Within PBEsol, Ca2ZnN2 [I4/mmm, No. 139] (P = 16 GPa) is found to have a frequency of the lowest Γ-point optical mode (negative values denote imaginary frequencies) of 155.5 cm-1, an average κ_L at room temperature of 24.63 W/(m·K), a phonon thermal conductivity perpendicular to the c-axis at room temperature of 23.12 W/(m·K), a c-axis lattice thermal conductivity at room temperature of 27.64 W/(m·K) and an orientation-averaged phonon thermal conductivity at room temperature for isotopically pure material of 26.57 W/(m·K).
Experiment gives BiTeI (P3m1) a formation enthalpy of -82.58 kJ/mol (298 K, EMF data of Aliev and Babanly 2008). BiTeI [F-43m, No. 216] was studied in r2SCAN+rVV10, where its ΔE_f equals -0.39 eV atom⁻¹.
When CuV2S4 (spinel, Fd-3m) is measured, the density is 4.12 g/cm³ (X-ray density). Within r²SCAN, CuV2S4 [I4_1/amd, No. 141] is found to have a ρ of 4.07 g cm⁻³, an energy relative to competing phases of 16 meV/atom, a cohesive energy (E_coh) of 4.58 eV atom⁻¹ and an electronic density of states at the Fermi level N(E_F) of 0.37 per eV per atom.
Within PET-MAD-S 1.6+D3(BJ) (machine-learned potential), a sheet of Bi3SbTe6 [Pm] (2 layers) is found to have a cleaving energy of 0.34 J/m².
The (010) facet of monoclinic CuF2 [P2_1/c, No. 14] (11.6 Å thick layer) was studied in PBEsol, where its surface energy per unit area equals 0.52 J/m².
Nb3N4 [P6_3/m, No. 176] was studied in r²SCAN, where its ρ equals 5.93 g cm⁻³, its energy relative to competing phases equals 195 meV/atom, its cohesive energy (E_coh) equals 6.51 eV atom⁻¹ and its electronic density of states at the Fermi level N(E_F) equals 0.56 per eV per atom.
Within LDA, TaVN2 [Pmm2, No. 25] is found to have a density of electronic states g(E) within roughly 0.2 eV on either side of the Fermi level of 0.104 states/eV per atom.
LiFeO2 [C2/c] was studied in r2SCAN+U, where its net spin moment equals 0.00 μB/atom.
Within PBE+D3(BJ), an atomically thin sheet of InGaSeTe [Cm, No. 8] (2-layer-thick film) is found to have a cleaving energy of 0.31 J/m².
Experimentally, Cu3SbS4 (I-42m) has a density of 4.687 g/cm³ (famatinite, 299 K, X-ray density). famatinite Cu3SbS4 [I-42m] was studied in r2SCAN+rVV10, where its ρ equals 4.78 g cm⁻³ and its cohesive energy (E_coh) equals 3.75 eV atom⁻¹.
Within r2SCAN+U+rVV10, CsVMoCl6 [P3m1, No. 156] is found to have a ΔE_f of -1.61 eV atom⁻¹.
Within PBE, TiWN2 [P-6m2, No. 187] is found to have a ΔE_f of -1.02 eV atom⁻¹.